CrMnCuAu [I-4m2] by r2SCAN meta-GGA -> energy above hull 39 meV/atom, cohesive energy 3.64 eV/atom, states at Fermi level 0.42 per eV per atom, unenhanced Sommerfeld coefficient 3.96 mJ/(mol K²), density 10.48 g/cm³, formation energy with spin-orbit coupling -0.152 eV/atom
TiVGaC [P6$_3$mc] by r²SCAN, quasi-harmonic to first order, at constant pressure, with the electrons' part, if any -> heat capacity at constant pressure at 300 K by r2SCAN 80.8 J/(mol K)
La$_4$Y$_5$Sc$_2$ [C2/m] by r2SCAN meta-GGA -> energy above hull 85 meV/atom, cohesive energy 3.95 eV/atom, states at Fermi level 1.45 per eV per atom, unenhanced Sommerfeld coefficient 37.6 mJ/(mol K²), density 4.90 g/cm³
CuNi$_4$O$_5$ [P-1] by harmonic phonons (r²SCAN+U+rVV10, with PBEsol+U's Born charges) -> ratio of the lowest phonon gap's upper edge to its lower (1 if there is no gap) by r2SCAN+U 1, zero-point energy by r2SCAN+U 59.8 meV per atom, vibrational entropy at 298 K by r2SCAN+U 190 J/(mol K), harmonic heat capacity at 298 K by r2SCAN+U 202 J/(mol K), harmonic heat capacity per volume at 298 K by r2SCAN+U with dispersion forces 3.67 MJ/(m³·K)
B20 nickel monosilicide (NiSi) [P2$_1$3], -2.4% uniaxial strain along [001] by PBEsol+DMFT -> electronic heat capacity coefficient γ 1.236 mJ/(mol K²) [expt.: unstrained NiSi (Pnma): Sommerfeld coefficient = 1.73 mJ/(mol K²)]
TaCo$_4$Al$_3$ [I4/mmm] by PBEsol+DMFT -> electronic heat capacity coefficient γ 37.512 mJ/(mol K²)
Ba2As7Br [P21/m] by r²SCAN, harmonic, at constant volume -> harmonic heat capacity at 298 K by r2SCAN 239 J/(mol K)
Cu$_3$SbSe$_4$ [P-43m] by r2SCAN meta-GGA -> isochoric heat capacity (50 K) 78.4 J/(mol K), isochoric heat capacity (100 K) 144.0 J/(mol K), isochoric heat capacity (200 K) 182.4 J/(mol K), isochoric heat capacity (298 K) 191.2 J/(mol K), isochoric heat capacity (600 K) 197.6 J/(mol K), isochoric heat capacity (1000 K) 199.2 J/(mol K) [expt.: Cu3SbSe4 (I-42m): heat capacity = 201 J/(mol K) (298 K)]
Fe$_5$BGe$_2$ [I4/mcm], +2% biaxial strain in the (100) plane by PBEsol+DMFT -> electronic heat capacity coefficient γ 86.00 mJ/(mol K²)
Sc$_5$PdZn$_4$ [P4/mmm] by r2SCAN meta-GGA -> energy above hull 0.0 meV/atom, cohesive energy 3.52 eV/atom, states at Fermi level 0.69 per eV per atom, unenhanced Sommerfeld coefficient 16.3 mJ/(mol K²), density 5.36 g/cm³
Ca$_3$MnCo$_2$Ru$_3$P$_6$ [F222] by PBEsol+DMFT -> electronic heat capacity coefficient γ 18.65 mJ/(mol K²)
YTiNi [P4/nmm] by r2SCAN meta-GGA -> energy above hull 0.0 meV/atom, cohesive energy 4.79 eV/atom, states at Fermi level 0.99 per eV per atom, unenhanced Sommerfeld coefficient 7.02 mJ/(mol K²), density 5.59 g/cm³
Nb$_3$Se$_2$S$_4$ [P3m1] by r²SCAN+rVV10 -> energy above hull 31 meV/atom, cohesive energy 5.36 eV/atom, states at Fermi level 0.39 per eV per atom, unenhanced Sommerfeld coefficient 8.37 mJ/(mol K²), density 4.90 g/cm³
Hf$_2$CuZn [Amm2] by r2SCAN meta-GGA -> energy above hull 59 meV/atom, cohesive energy 4.68 eV/atom, states at Fermi level 0.88 per eV per atom, unenhanced Sommerfeld coefficient 8.28 mJ/(mol K²), density 11.53 g/cm³, formation energy with spin-orbit coupling -0.160 eV/atom
ZrNiGe [Pnma], +1% uniaxial strain along [010] by PBEsol+DMFT -> electronic heat capacity coefficient γ 1.989 mJ/(mol K²)
Ag$_8$Au$_2$Zn [C2/m] by r2SCAN meta-GGA -> energy above hull 31 meV/atom, cohesive energy 2.88 eV/atom, states at Fermi level 0.25 per eV per atom, unenhanced Sommerfeld coefficient 6.4 mJ/(mol K²), density 11.72 g/cm³, formation energy with spin-orbit coupling -0.037 eV/atom
amorphous germanium-tellurium-selenium (20 at.% Ge, 21 at.% Te and 59 at.% Se) by r²SCAN+rVV10 (remark: a learned potential made the glass) -> vibrational entropy at 300 K 5.17 k_B per atom, zero-point energy 25.4 meV/atom
Ag$_3$Te$_2$ [P-42$_1$m] by r²SCAN+rVV10 -> energy above hull 37 meV/atom, cohesive energy 2.94 eV/atom, states at Fermi level 0.74 per eV per atom, unenhanced Sommerfeld coefficient 8.75 mJ/(mol K²), density 7.55 g/cm³, formation energy with spin-orbit coupling -0.038 eV/atom
LaScTe$_2$ [R3m] by r²SCAN+rVV10 -> energy above hull 38 meV/atom, cohesive energy 4.93 eV/atom, states at Fermi level 0.44 per eV per atom, unenhanced Sommerfeld coefficient 4.12 mJ/(mol K²), density 6.22 g/cm³, formation energy with spin-orbit coupling -1.557 eV/atom
Mg$_5$Pd$_{10}$Si$_{16}$ [F-43m] by r²SCAN, quasi-harmonic to first order, at constant pressure, with the electrons' part, if any -> heat capacity at constant pressure at 300 K by r2SCAN 704 J/(mol K)
Sc$_2$ZrNiAu$_2$Al$_3$ [Amm2] by r2SCAN meta-GGA -> energy above hull 8 meV/atom, cohesive energy 4.77 eV/atom, states at Fermi level 0.56 per eV per atom, unenhanced Sommerfeld coefficient 11.97 mJ/(mol K²), density 7.50 g/cm³, formation energy with spin-orbit coupling -0.795 eV/atom
Ca$_2$RuZn$_3$ [R-3m] by PBEsol+DMFT -> electronic heat capacity coefficient γ 7.206 mJ/(mol K²)
Ni$_3$GeSe$_4$ [I-42m], (100)-oriented surface, 5.4 Å film by PBEsol+DMFT -> electronic heat capacity coefficient γ 18.576 mJ/(mol K²)
cubic perovskite BaMoO$_3$, -3% uniaxial strain along [111] by PBEsol+DMFT -> electronic heat capacity coefficient γ 8.015 mJ/(mol K²)